compound, space group, case, method, remark, result, experiment
monoclinic Co3RhAs4, "Pm, No. 6", -, r2SCAN with spin–orbit coupling, -, spin magnetisation 0.15 T, -
P6/mmm TaB2(0001) on P21/c MoO2(10-1), -, -, r2SCAN+rVV10, -, work of separation 3.54 J/m²; shortest distance across 1.92 Å; contact potential 0.104 eV, -
NbPt2Ni, I4/mmm, -, PBEsol, -, elastic Debye temperature 377.8 K, -
monoclinic TaPt2Se3Te3(0 1 0) slab, "Cm, No. 8", 3.8 Å film, r2SCAN, -, density of states within about 0.2 eV of the Fermi level 0.657 states/eV per atom, -
triclinic BaAg2SnTeS3, "P1, No. 1", -, r2SCAN and r2SCAN+rVV10, signs depend on the cell's orientation, ions' part of the Pockels coefficient (r53) -12.0 pm/V; ions' part of the Pockels coefficient (r43) -9.48 pm/V; ions' part of the Pockels coefficient (r13) 8.16 pm/V; ions' part of the Pockels coefficient (r23) -4.45 pm/V; ions' part of the Pockels coefficient (r33) 3.98 pm/V; ions' part of the Pockels coefficient (r62) -2.78 pm/V, -
cuprostibite (Cu2Sb), -, -, vdW-DF2, -, volume 18.9 Å³ per atom, volume = 16.28 Å³/atom (diffraction)
Fm-3m NaF(100) on P42/ncm AuBr(001), -, -, r2SCAN+rVV10, -, work of separation 0.175 J/m²; shortest distance across 3.09 Å; interface dipole -0.138 eV, -
orthorhombic Sr3AgAu2, "Cmmm, No. 65", -, r2SCAN, -, "electrons per atom (filled shells, Ag 4d) 9.9; band centre from the Fermi level (filled shells, Ag 4d) -5.02 eV; electrons per atom (filled shells, Au 5d) 9.9; band centre from the Fermi level (filled shells, Au 5d) -4.59 eV", -
tetragonal Ti2Co2Ga, "P4/mbm, No. 127", -, r2SCAN, -, plasma frequency 3.53 eV; rms Fermi velocity 2.72 ×10⁵ m/s; resistivity times mean free path 12.0 ×10⁻¹⁶ Ω m²; lowest plasma frequency 3.13 eV; highest plasma frequency 4.21 eV; resistivity times mean free path along best axis 10.2 ×10⁻¹⁶ Ω m², -
triclinic ordered Cd0.125Zn1.875GaO2N, "P1, No. 1", -, B3LYP, -, theoretical band gap with spin-orbit coupling 2.75 eV; density 5.69 g/cm³; energy above competing phases 29 meV/atom, -
Au2(SeO3)2(SeO4), Cmc21, -, HSE06, -, theoretical least direct gap 2.81 eV; theoretical band gap with spin-orbit coupling 2.78 eV; theoretical least direct gap with spin-orbit coupling 2.90 eV, -
monoclinic Mn2AuSe4, "C2/m, No. 12", -, r2SCAN with spin–orbit coupling, -, "orbital moments (spins along b, Au) 0.024 μB", -
amorphous Si58Al15B14Sr13 oxynitride with 36% N, -, -, r2SCAN+rVV10, a learned potential made the glass, harmonic heat capacity (500 K) 0.867 J/(g K); harmonic heat capacity (600 K) 0.925 J/(g K), -
amorphous Al40O60, -, "sulfur substituting for aluminum (S_Al), mean over sites", HSE06, this method failed its lab check; a learned potential made the glass, transition level above valence band (+3/+2) 2.54 eV; transition level below conduction band (+3/+2) 2.93 eV; transition level above valence band (+2/+1) 0.49 eV; transition level below conduction band (+2/+1) 4.97 eV; transition level above valence band (+1/0) 3.54 eV; transition level below conduction band (+1/0) 1.92 eV, -
interface between Cr(110) and LiTaO3(10−10) (lithium niobate structure), -, -, r2SCAN+rVV10 with HSE06 band edges, -, electron barrier 0.630 eV, -
monoclinic CuScAs2O7, "C2, No. 5", -, r2SCAN, -, elastic constant (C44) 36.7 GPa; elastic constant (C55) 63.4 GPa; elastic constant (C66) 22.9 GPa; elastic constant (C15) -16.5 GPa; elastic constant (C25) 18.9 GPa; elastic constant (C35) 20.7 GPa, -
monoclinic Cu3Ga7Se12, "Cm, No. 8", -, r2SCAN, -, states at the Fermi level 0.018 per eV per atom, -
trigonal ScIn5N6, "P3m1, No. 156", -, r2SCAN, -, lowest optical phonon at the zone centre (negative if imaginary) 49.41 cm⁻¹; mean lattice thermal conductivity at 300 K 63.47 W/(m K); lattice thermal conductivity across the c axis at 300 K 76.49 W/(m K); mean lattice thermal conductivity at 300 K with a single isotope of each element 63.93 W/(m K), -
YNi4Rh2, I4/mmm, -, r2SCAN, -, resistivity times mean free path along worst axis 17.5 ×10⁻¹⁶ Ω m², -
monoclinic Ba2Fe2Ti4O13, "C2/m, No. 12", at 600 K, r2SCAN+U, -, lattice thermal conductivity 2.4 W/(m K); isotopically pure lattice thermal conductivity 2.4 W/(m K); lattice thermal conductivity in 100 nm grains 2.1 W/(m K); lattice thermal diffusivity 0.79 mm²/s; isochoric heat capacity 3.01 MJ/(m³ K); heat capacity weighted anharmonic linewidth percent of frequency 6.5, -
orthorhombic CaAuIn4, "Cmcm, No. 63", -, r2SCAN, -, states at the Fermi level 0.26 per eV per atom, -
monoclinic Li3Np2TiS6, "C2/m, No. 12", -, r2SCAN, -, energy above hull 51 meV/atom; cohesive energy 4.77 eV/atom; density 5.09 g/cm³; formation energy with spin-orbit coupling -1.753 eV/atom, -
rhombohedral ordered Mg0.5Cd0.25Zn0.25Te(11-20) slab, "R3m, No. 160", 11.2 Å film, r2SCAN, -, surface energy 0.32 J/m², -
MoO2, R3m, -, r2SCAN+U+rVV10, -, highest phonon frequency 762 cm-1; highest longitudinal phonon frequency at gamma 755 cm-1; mean phonon frequency 450 cm-1; Debye temperature of the mean phonon frequency 863 K; widest phonon gap 73 cm-1; zero point energy 83.7 meV/atom, -